Computed values

[GGA-PBEsol] C49 hafnium disilicide (#63): magnetic moment per atom = 0.00 μ_B/atom
[r2SCAN with HSE06 band edges] ScCo on InGaAs2(001) (remark: this method failed its lab check): φ_Bn = -0.33 eV, φ_Bp = 0.85 eV
[r2SCAN meta-GGA] TaNb2 (#139): volume per atom = 18.0 Å3/atom
[HSE06 hybrid DFT] melt-quenched amorphous Hf0.1667Si0.1667O0.6667, v_O defect (remark: this method missed its lab check; a learned potential made the glass): standard deviation over sites of the vertical charge transition level above the VBM, charge +1 to +2 = 0.74 eV, standard deviation over sites of the vertical charge transition level above the VBM, charge +1 to 0 = 0.54 eV, standard deviation over sites of the vertical charge transition level above the VBM, charge 0 to +1 = 1.02 eV, standard deviation over sites of the vertical charge transition level above the VBM, charge -1 to 0 = 0.70 eV, standard deviation over sites of the vertical charge transition level above the VBM, charge -2 to -1 = 0.85 eV
[r2SCAN+rVV10] CsGaTe2 (#15): volume per atom = 39.1 Å3/atom [experiment: volume = 38.40 Å³/atom (diffraction)]
[r2SCAN meta-GGA] ZnBeSi2N4 (#7): K_0 = 221 GPa
[r2SCAN+rVV10] Y2Pt2Ag (#71): density of states N(E) averaged over approximately E_F ± 0.2 eV = 0.489 states/eV per atom
[r2SCAN+rVV10] Ba4CaTe5 (R-3m), at 600 K: median mean free path (MFP) of heat-conducting phonons = 11 nm, median velocity of the phonons responsible for heat conduction = 1.5 km/s, median τ of heat-carrying phonons = 6.6 ps
[DFT-LDA] ScAl4As5 (#82): volume per atom = 23.4 Å3/atom
[r2SCAN meta-GGA] BeAlF5 (C2/c): electronic dielectric constant = 1.88, wavenumber of the lowest optical phonon at the Γ point = 72 cm-1, max. Gamma-point phonon frequency (incl. LO/TO splitting) = 964 cm-1
[r2SCAN with spin–orbit coupling] C7H10N2O2 (#2): magnitude of the valence-band spin splitting = 0.00 meV, spin-splitting coefficient α_VB = 0.00 eV Å, spin splitting of the conduction band = 0.00 meV, k-linear conduction-band spin-splitting coefficient = 0.00 eV Å
[r2SCAN meta-GGA] (101) AgBiF4 surface (#123), F termination above F and AgBi: energy of occupied surface states above the valence band maximum = 0.17 eV, isotropic part of the surface stress tensor (positive for tension) = 0.8 N/m
[DFT-LDA] ordered In0.25Ga0.75P0.75Sb0.25 (#160), +1% biaxial strain in the (0001) plane, other dimensions held: theoretical band gap = 0.00 eV
[r2SCAN meta-GGA] (111) Ti8CN7 surface (#225) (remark: on the first side of (111), with the saddle 1.37 eV below the gas): DFT-r2SCAN reaction barrier for NH3 dissociation starting from the free molecule and clean surface = 0.00 eV
[HSE06 with r2SCAN's spin-orbit shift] MgAl2S4 on SnS2: theoretical E_g(SnS2) = 2.46 eV, theoretical E_g(MgAl2S4) = 3.02 eV
[r2SCAN+rVV10 with HSE06 band edges] monoclinic tantalum diantimonide (001)/hexagonal zinc oxide (11-20) interface (remark: this method failed a lab check: a barrier's change between two metals on one substrate): φ_Bn = -0.0313 eV, φ_Bp = 2.55 eV
[r2SCAN meta-GGA] Fe2Sb3 (#167): Fe-site μ_spin magnitude (incl. SOC) = 2.46 μ_B
[r2SCAN and PBEsol+U] Cu2InO4 (#88): ω_LO,max = 639 cm-1
[r2SCAN meta-GGA] Ni2RhCu3 (#11): average atomic basin volume of nickel from Bader analysis = 11.1 Å³, average atomic basin volume of rhodium from Bader analysis = 15.0 Å³, average atomic basin volume of copper from Bader analysis = 11.1 Å³
[r2SCAN+D3(BJ)-ATM] aluminum phosphide (AlP) (#136), +1.5% biaxial strain in the (100) plane: frequency of the lowest Γ-point optical mode (negative values denote imaginary frequencies) = 53.16 cm-1, direction-averaged optical dielectric constant = 7.160, polarization-averaged long-wavelength refractive index = 2.676 [experiment: unstrained AlP (F-43m): refractive index = 3.027 (at 506 nm, at the band gap energy); unstrained AlP (cubic, F-43m): electronic permittivity = 7.4]
[GGA-PBEsol] Na2CaGeCl6 (#146), -2.25% biaxial strain in the (0001) plane: static dielectric constant = 11.4
[r2SCAN meta-GGA] LiLa4AuO8 (Cmmm): B/G ratio = 2.21, longitudinal speed of sound = 5.28 km/s, transverse speed of sound = 2.81 km/s, average sound velocity = 3.14 km/s, characteristic Debye temperature Θ = 381 K, amorphous limit of the lattice thermal conductivity = 1.0 W m-1 K-1
[r2SCAN+rVV10] Ba2SnS4 (#11): volume per atom = 29.3 Å3/atom [experiment: Ba2SnS4 (Pna21): volume = 29.54 Å³/atom (diffraction)]
[optPBE-vdW] ZrTi3V8 (P3m1), Ta substituting for Ti (next to 1 Ti, 12 V and 3 Zr), 1 in 9 (remark: doubtful: it includes the strain energy of another functional's geometry): energy of substitution = -0.39 eV